{"formula": "TbPS", "sg": "Pnma", "xc": "HSE06 hybrid DFT", "remark": "4f levels left out", "calculated minimum direct band gap [eV]": 0.97}
{"formula": "orthorhombic UFe2B6", "sg": "Immm", "case": "neutral boron self-interstitial, 27-atom host supercell, chemical potentials taken from the elemental phases", "xc": "r2SCAN meta-GGA", "remark": "doubtful: it includes the strain energy of another functional's geometry", "formation enthalpy [eV]": 3.2}
{"formula": "tetragonal CeCr2Si2C", "sg": "P4/mmm", "xc": "r2SCAN meta-GGA", "imaginary part of the interband dielectric function at 3 eV": 14, "imaginary part of the interband dielectric function at 5 eV": 12}
{"formula": "monoclinic C7H7NS5", "sg": "P2_1/c", "xc": "r2SCAN+rVV10", "energy above the ground-state hull [meV per atom]": 241, "energy of cohesion [eV per atom]": 4.44, "crystal density [g/cc]": 1.65}
{"formula": "β-erbium dihydride", "measured": "ordered moment 2.75 μB (powder, for Er, 166Er Mössbauer hyperfine field)", "xc": "LDA+U", "density of states within about 0.2 eV of the Fermi energy [states/eV per atom]": 2.299, "Fermi-surface average of v_F [10⁵ m/s]": 0.522, "spin polarisation in the vicinity of the Fermi level [%]": -90.06, "highest spin moment of any atom [μB]": 2.505}
{"formula": "tetragonal thorium germanate", "sg": "I4_1/amd", "xc": "DD-r2SCANH with spin-orbit coupling", "calculated electronic band gap [eV]": 7.0}
{"formula": "BaSr3Te4", "sg": "Pm-3m", "case": "at 300 K", "xc": "r2SCAN+rVV10", "median free path of the heat carriers [nm]": 32, "median phonon group velocity (heat-carrying modes) [km/s]": 1.7, "median relaxation time τ of the heat carriers [ps]": 15}
{"formula": "monoclinic SrSmCrRuO6", "sg": "P2_1", "xc": "r2SCAN meta-GGA", "atomic volume [Å³ per atom]": 12}